Simulation summary

r²SCAN predicts that tetragonal intermetallic ScWRh6 (P4/mmm) has a G-modulus of 147 GPa, a tensile modulus of 369 GPa, a ν of 0.26, a mass density of 12.2 g/cc, a modulus of hydrostatic compression of 251 GPa and a universal anisotropy of 0.40.
Experimentally, Hf0.5Ti0.5O2 (Pbcn) has a density of 7.21 g/cm³. Experimentally, Hf0.5Ti0.5O2 (columbite-type (alpha-PbO2), disordered cations, Pbcn) has a bulk modulus of 147 GPa (ceramic, 300 K, high-pressure x-ray diffraction). r²SCAN predicts that orthorhombic ordered Hf0.5Ti0.5O2 (P21212) has a G-modulus of 90.4 GPa, a tensile modulus of 238 GPa, a ν of 0.32, a mass density of 7.15 g/cc, a modulus of hydrostatic compression of 218 GPa and a universal anisotropy of 0.28.
r²SCAN predicts that YNi5Ge3 (Pnma) has a G-modulus of 57.0 GPa, a tensile modulus of 153 GPa, a ν of 0.34, a mass density of 8.10 g/cc, a modulus of hydrostatic compression of 159 GPa and a universal anisotropy of 0.61.
r²SCAN predicts that rhombohedral magnesium iridium fluoride (MgIrF6) (R-3) has a G-modulus of 28.7 GPa, a tensile modulus of 66.4 GPa, a ν of 0.16, a mass density of 5.51 g/cc, a modulus of hydrostatic compression of 28.4 GPa and a universal anisotropy of 3.4.
r²SCAN predicts that cubic bismuth iridium sulfide (BiIrS) (P213) has a G-modulus of 82 GPa and a tensile modulus of 205 GPa.
r²SCAN predicts that cubic titanium tin nitride (Ti3SnN) (Pm-3m) has a G-modulus of 75 GPa and a tensile modulus of 193 GPa.
r²SCAN gives monoclinic intermetallic Mg8NiGa2 (C2/m) a G-modulus of 27.1 GPa, a tensile modulus of 69.0 GPa, a ν of 0.27, a mass density of 3.07 g/cc, a modulus of hydrostatic compression of 50.8 GPa and a universal anisotropy of 0.93.
r²SCAN predicts that monoclinic zirconium titanium nitride (Zr2Ti2N3) (C2/m) has a G-modulus of 128 GPa and a tensile modulus of 321 GPa.
r²SCAN+U predicts that monoclinic CaO5SiV (C2/c) has a G-modulus of 74 GPa and a tensile modulus of 189 GPa.
r²SCAN+rVV10 gives orthorhombic radium gallium selenide (Ra2Ga2Se5) (Pbca) a G-modulus of 18 GPa and a tensile modulus of 46 GPa.
r²SCAN gives hexagonal lanthanum indium oxide (LaInO3) (P63/mmc) a G-modulus of 54.8 GPa, a tensile modulus of 145 GPa, a ν of 0.33, a mass density of 6.38 g/cc, a modulus of hydrostatic compression of 141 GPa and a universal anisotropy of 0.11.
r²SCAN predicts that tetragonal intermetallic HfMn4Ni15 (P4/mmm) has a G-modulus of 98 GPa and a tensile modulus of 251 GPa.
r²SCAN+rVV10 predicts that Ba3Lu2O6 (I4/mmm) has a G-modulus of 43 GPa and a tensile modulus of 114 GPa.
When TlGdTe2 (R-3m) is measured, the density is 7.26 g/cm³ (α-NaFeO2 type, X-ray density). r²SCAN+rVV10 predicts that rhombohedral thallium gadolinium telluride (TlGdTe2) (R-3m) has a G-modulus of 21.1 GPa, a tensile modulus of 52.9 GPa, a ν of 0.25, a mass density of 7.40 g/cc, a modulus of hydrostatic compression of 35.3 GPa and a universal anisotropy of 1.5.
r²SCAN gives cubic intermetallic Ti7Mn8Ga (Pm-3m) a G-modulus of 59 GPa and a tensile modulus of 135 GPa.
r²SCAN gives Zr2Cu2In (Cmmm) a G-modulus of 51.7 GPa, a tensile modulus of 134 GPa, a ν of 0.30, a mass density of 7.77 g/cc, a modulus of hydrostatic compression of 110 GPa and a universal anisotropy of 1.5.